First-principles data

Calculations on the (011) surface of BaPdSi2 (Pmmn) (ending in Ba over Si) with DFT (r2SCAN) yield an outer atoms move out from slab middle (Ba) of -0.11 Å. With DFT (r2SCAN), we obtain for Cu5 Mn1 Zn6 (Immm) a mean Bader charge (Mn) of 0.52 e, a mean Bader charge (Cu) of -0.20 e and a mean Bader charge (Zn) of 0.08 e. With AFQMC on cohesion (with the RPA's size correction), we obtain for Be1 Ge1 P2 (I-42d) a cohesive energy by AFQMC of 4.01 eV per atom and a share of the cohesive energy that comes from correlation of 43 %. With MACE-MPA-0 (machine-learned potential), we obtain for Ba1 Ca1 Pt1 Sr2 (P4/mmm) a volume of 43.6 Å³ per atom. With r2SCAN+D3, we obtain for Mn3 S12 Sb4 Sm2 (C2/m) (remark: D3 may have made this false) a volume of 21.5 Å³ per atom. Experiment gives it a volume of 22.05 Å³/atom (293 K, diffraction). With r2SCAN+rVV10, we obtain for Se3 Sr1 Zr1 (Pnma) (remark: without LO-TO splitting) a highest zone-center phonon of 271 cm⁻¹. With hybrid DFT (HSE06), we obtain for Cl replacing N in a-SiN1.333 (remark: this method failed its lab check in oxides; a learned potential made the glass; the carrier often lies away from the defect) a standard deviation over sites of the transition level above valence band (0/-1) of 0.55 eV. With DFT (r2SCAN), we obtain for L12 NbRh3 an elastic constant (C11) of 432 GPa, an elastic constant (C12) of 196 GPa and an elastic constant (C44) of 193 GPa. With DFT (r2SCAN), we obtain for Fe1 Mo1 Se6 Sr2 (Fm-3m) a density of states within about 0.2 eV of the Fermi level of 0.734 states/eV per atom, a spin polarisation near the Fermi level of 20.68 % and a largest spin moment on one atom of 3.516 μB. With DFT-PBEsol, we obtain for NiAuCu2 (R3m) a lowest optical phonon at the zone centre (negative if imaginary) of 64.37 cm⁻¹. With DFT (r2SCAN), we obtain for Lu2 Ni1 Sn6 (Cmmm) (remark: metallic, and in good metals electrons carry most of the heat) a bulk over shear modulus of 1.62, a longitudinal sound speed of 3.83 km/s, a transverse sound speed of 2.23 km/s, a mean sound speed of 2.47 km/s, a Debye temperature of 257 K and a minimum lattice thermal conductivity of 0.56 W/(m K). Calculations on Ca2 Ga1 Sc1 Te5 (010) (Cmc21) (Te termination above Te) with r2SCAN+rVV10 yield an outer atoms move out from slab middle (Te) of -0.10 Å. Calculations on Ni4 Pd2 Pt1 (11-20) (R3m) (6.6 Å thick film) with MACE-MPA-0 (machine-learned potential) yield a surface energy of 1.87 J/m². With r2SCAN with spin–orbit coupling, we obtain for holes in Ac1 Br3 (P63/m) a highest power factor over relaxation time (300 K) of 10 ×10¹⁰ W/(m K² s), a highest power factor over relaxation time (600 K) of 19 ×10¹⁰ W/(m K² s) and a highest power factor over relaxation time (900 K) of 23 ×10¹⁰ W/(m K² s). Calculations on conduction electrons in I1 O3 Tl1 (R3m) with HSE06 with spin–orbit coupling yield a Seebeck coefficient at 900 K (doping 1e+18 per cm³) of -556 μV/K, a Seebeck coefficient at 900 K (doping 1e+19 per cm³) of -360 μV/K and a Seebeck coefficient at 900 K (doping 1e+20 per cm³) of -178 μV/K. Calculations on La3Ni2Si7 (Cmmm) with DFT (r2SCAN) yield a resistivity times mean free path along worst axis of 51.7 ×10⁻¹⁶ Ω m². With DFT (r2SCAN), we obtain for Cu1 Ir1 Rh2 (P4/mmm) a states at the Fermi level per eV per atom of its element (Rh 4d) of 0.81, a states at the Fermi level per eV per atom of its element (Ir 5d) of 0.98 and a states at the Fermi level per eV per atom of its element (Cu 3d) of 0.26. With DFT (r2SCAN), we obtain for AgAu7 (Fm-3m) a reflectance (450 nm) of 39 %, a reflectance (550 nm) of 54 %, a reflectance (633 nm) of 93 % and a reflectance (650 nm) of 94 %. Calculations on a pair made of substitutional Mg and substitutional As in diamond (C) with hybrid DFT (HSE06) yield a binding energy (positive if they attract) (As_C(+1) + Mg_C(0) → As_C–Mg_C(+1)) of 2.70 eV, a binding energy (positive if they attract) (As_C(+1) + Mg_C(-1) → As_C–Mg_C(0)) of 2.42 eV and a binding energy (positive if they attract) (As_C(+1) + Mg_C(-2) → As_C–Mg_C(-1)) of 2.10 eV. With r2SCAN+rVV10, we obtain for Au1 N1 Ni1 O5 (C2) a density of 5.91 g/cm³, an energy above competing phases of 82 meV/atom, a cohesive energy of 3.93 eV/atom and a states at Fermi level of 0.09 per eV per atom. With hybrid DFT (HSE06), we obtain for Pd1 Pt3 (0001) (P63/mmc) (7.0 Å thick film) a calculated band gap of 0.00 eV. With DFT (r2SCAN), we obtain for Sb on In2AsP(110) an interface energy of 0.562 J/m². With DFT (r2SCAN), we obtain for Zn in place of Ge or Si at the interface of Ge on Si(111) (1.95×10¹⁴ per cm²) a segregation energy (from the interior of Si) of -0.83 eV, a segregation energy (from the interior of Ge) of 0.10 eV and a partition energy (inside Ge less inside Si) of -0.93 eV. With SCAN+rVV10, we obtain for ZnCdS2 (Pm) (remark: doubtful: it includes the strain energy of another functional's geometry) an energy of mixing from CdS and ZnS in the R3m structure of 14.43 meV/atom. Calculations on Sc3Zn3In2 (Cmcm) with DFT (r2SCAN) yield a resistivity times mean free path along worst axis of 20.5 ×10⁻¹⁶ Ω m² and a spin polarisation of current of 10 %. With mBEEF, we obtain for Ag1 Mg1 Sc1 Se3 (Cm) (cell parameters taken from MgAgGaSe3) (remark: doubtful) a hole mass (harmonic mean over directions) of 1.245 m_e. Calculations on C26H20N2O2S4 (P-1) with r2SCAN+rVV10 yield an elastic constant (C45) of -1.5 GPa, an elastic constant (C46) of -0.7 GPa and an elastic constant (C56) of -0.9 GPa. With r2SCAN with HSE06 band edges, we obtain for antisite N on the Si sublattice in wurtzite-derived ZnSiN2 (under the most favorable growth conditions for the defect) a formation energy with Fermi level in mid gap of 8.97 eV. Calculations on YScMg14 (P4/mmm) with DFT (r2SCAN) yield a states at the Fermi level per eV per atom of its element (Y 4d) of 1.69 and a states at the Fermi level per eV per atom of its element (Sc 3d) of 2.06. Calculations on Au1 Cu1 Ga1 In1 Te4 (I-4) with HISS+SOC yield a calculated smallest direct gap of 0.879 eV and a hole mass (harmonic mean over directions) of 0.139 m_e. Calculations on F replacing Se in Mg4 S1 Se3 (Pmn21) (at (0.25, 0.33, 0.12) on the 4b Wyckoff position) with hybrid DFT (HSE06) yield a transition level above valence band (+1/0) of 3.10 eV, a transition level below conduction band (+1/0) of 0.76 eV, a transition level above valence band (0/-1) of 3.34 eV and a transition level below conduction band (0/-1) of 0.52 eV. With r2SCAN+rVV10 with HSE06 band edges, we obtain for a CuInS2 (110)/CuAlSe2 (110) stack, lattice match 2 (remark: this method missed its lab check) a conduction offset (film less substrate) of -1.13 eV.